Crystal & Symmetry & System & Method & Remark & Result & measured \\
\hline
TiLaS$_3$ & Pnma & - & r2SCAN shifted to the HSE06 gap & - & calculated absorption onset relative to the band gap 0.12 eV; threshold energy for direct absorption of 10 per micrometer 1.44 eV; ideal PCE at 0.5 μm absorber thickness (direct transitions only) 30.4 % & - \\
PtNiGeSi & Pmm2 & - & SevenNet-0 (machine-learned potential) & without LO-TO splitting & maximum zone-center phonon frequency (no LO-TO splitting) 400 cm^-1 & - \\
CuAu-I-type PtMn & - & at 300 K & r2SCAN meta-GGA & - & cutoff frequency for 50% of the phonon heat transport 72 cm^-1; cutoff frequency for 90% of the phonon heat transport 139 cm^-1 & - \\
BeLuRbF$_6$ & P2$_1$/m & - & r2SCAN meta-GGA & - & m$_e$* (DOS) 0.56 m_e; N$_c$ at room temperature 1.1e+19 cm⁻³; spacing of the two lowest CBs 0.95 eV; effective mass of holes 32 m_e; DOS effective mass m*$_{DOS}$ (holes) 19 m_e; effective density of states in the valence band at room temperature 2.1e+21 cm⁻³ & - \\
RhScGe & Pnma & - & r2SCAN meta-GGA & - & average atomic basin volume of scandium from Bader analysis 11.0 Å3; average atomic basin volume of rhodium from Bader analysis 20.8 Å3; average atomic basin volume of germanium from Bader analysis 18.2 Å3 & - \\
FeSbTe & P2$_1$/c & - & r2SCAN meta-GGA & - & V/N 20.5 Å^3/atom & - \\
C$_{10}$H$_{28}$Cl$_4$N$_4$O$_4$ & P$\bar{1}$ & - & r2SCAN+rVV10 & - & splitting of the top two valence bands 0.01 eV & - \\
Pb$_3$TeO$_4$I$_2$ & Amm2 & - & r2SCAN meta-GGA & without LO-TO splitting & maximum zone-center phonon frequency (no LO-TO splitting) 582 cm^-1 & - \\
CdBeGe$_2$As$_4$ & I$\bar{4}$ & - & Boltzmann equation in r2SCAN & - & anisotropy factor κ$_{lat}$(max)/κ$_{lat}$(min) at room temperature from the BTE with the r2SCAN meta-GGA 1.25; smallest principal value of the lattice thermal conductivity tensor at room temperature from the Boltzmann transport equation with r²SCAN 12.10 W/m·K; mean relative phonon linewidth at room temperature (r2SCAN) 0.6 %; direction-averaged lattice contribution to the thermal conductivity at room temperature from Boltzmann transport theory at the r2SCAN level 14.16 W/m·K & - \\
Ga$_9$KCs$_2$ & I$\bar{4}$m2 & - & r2SCAN meta-GGA & - & calculated smallest direct gap 0.57 eV & - \\
1T-SnSe$_2$ & P$\bar{3}$m1 & Pr substituting for Sn, in the growth that favours it most & r2SCAN+rVV10 with HSE06 band edges & - & defect formation energy of the +1 charge state for E$_F$ at the valence band edge 1.87 eV; defect formation energy of the 0 charge state for E$_F$ at the valence band edge 2.15 eV; defect formation energy of the -1 charge state for E$_F$ at the valence band edge 2.58 eV & - \\
LaCu11Ga & C2/m & - & r2SCAN meta-GGA & - & Fermi-level DOS projected onto La 5d orbitals (per eV per La atom) 0.80; Fermi-level DOS projected onto La 4f orbitals (per eV per La atom) 0.062; Fermi-level DOS projected onto Cu 3d orbitals (per eV per Cu atom) 0.093; Fermi-level DOS projected onto Ga 4s orbitals (per eV per Ga atom) 0.076; Fermi-level DOS projected onto Ga 4p orbitals (per eV per Ga atom) 0.46 & - \\
Mo$_3$V$_3$Si$_2$ & R32 & - & DFT (PBEsol) & - & calculated energy gap 0.00 eV & - \\
InSb$_3$O$_6$ & Pbca & - & r2SCAN+rVV10 & - & crystallographic density D$_x$ 6.00 g/cm³; E$_{hull}$ (compound itself excluded from the hull) 39 meV atom⁻¹; cohesive energy E$_c$ 4.34 eV/atom & - \\
inverse spinel Fe$_2$MgO$_4$ & Imma & - & r2SCAN meta-GGA & - & V/N 10.4 Å^3/atom & Fe2MgO4 (P4122): volume = 9.98 Å³/atom (diffraction) \\
AlPtLa & Pnma & - & r2SCAN meta-GGA & - & D(E$_F$) with spin-orbit interaction 0.43 per eV per atom; atomisation energy per atom including spin-orbit effects 5.31 eV/atom & - \\
PdFe & Pmma & - & EAM (force field) & without LO-TO splitting & maximum zone-center phonon frequency (no LO-TO splitting) 231 cm^-1 & - \\
CrCoP & Pnma & - & r2SCAN meta-GGA & - & crystallographic density D$_x$ 6.84 g/cm³ & - \\
Pt$_3$Pd$_4$Ni$_2$ & C2/m & - & r2SCAN meta-GGA & - & Fermi-level DOS projected onto Ni 3d orbitals (per eV per Ni atom) 0.77; Fermi-level DOS projected onto Pd 4d orbitals (per eV per Pd atom) 0.77; Fermi-level DOS projected onto Pt 5d orbitals (per eV per Pt atom) 0.87 & - \\
Ru$_3$CoY$_2$P$_4$ & C222 & +2% biaxial strain in the (001) plane & r2SCAN meta-GGA & - & lowest zone-center optical phonon frequency (negative if imaginary) 90.30 cm^-1 & - \\
Zn$_4$NaAs$_3$ & R$\bar{3}$m & - & r2SCAN meta-GGA & - & bulk/shear modulus ratio 1.66; longitudinal wave speed c$_L$ 4.13 km/s; shear wave velocity 2.39 km/s; Debye velocity 2.65 km/s; θ$_D$ 290 K; minimal lattice thermal conductivity (k$_{min}$) 0.67 W/m·K & - \\
TmPd6Bi & Fm-3m & - & r2SCAN meta-GGA & with spin-orbit coupling & E$_{hull}$ (compound itself excluded from the hull) 32 meV atom⁻¹ & - \\
PtTiSi & Pnma & free holes & r2SCAN with spin–orbit coupling & The undoped crystal's own electrons and holes change the coefficient by 10 μV/K or more up to 10²¹ per cm³ at 300 K, up to 10²¹ at 600 K and up to 10²¹ at 900 K, and the second set's often at heavier doping and lower temperature too. Those values hang on the overlap, and on giving electrons and holes the same relaxation time. HSE06 gives these bands no gap & Seebeck coefficient at 900 K and a carrier concentration of 1e+18 cm⁻³ 3 μV/K; Seebeck coefficient at 900 K and a carrier concentration of 1e+19 cm⁻³ 4 μV/K; Seebeck coefficient at 900 K and a carrier concentration of 1e+20 cm⁻³ 8 μV/K; Seebeck coefficient at 900 K and a carrier concentration of 1e+21 cm⁻³ 40 μV/K & - \\
In$_3$SbS$_4$ & P$\bar{4}$m2 & - & r2SCAN+rVV10 & - & crystallographic density D$_x$ 5.12 g/cm³; E$_{hull}$ (compound itself excluded from the hull) 58 meV atom⁻¹; cohesive energy E$_c$ 3.49 eV/atom; density of states at the Fermi level 0.10 per eV per atom & - \\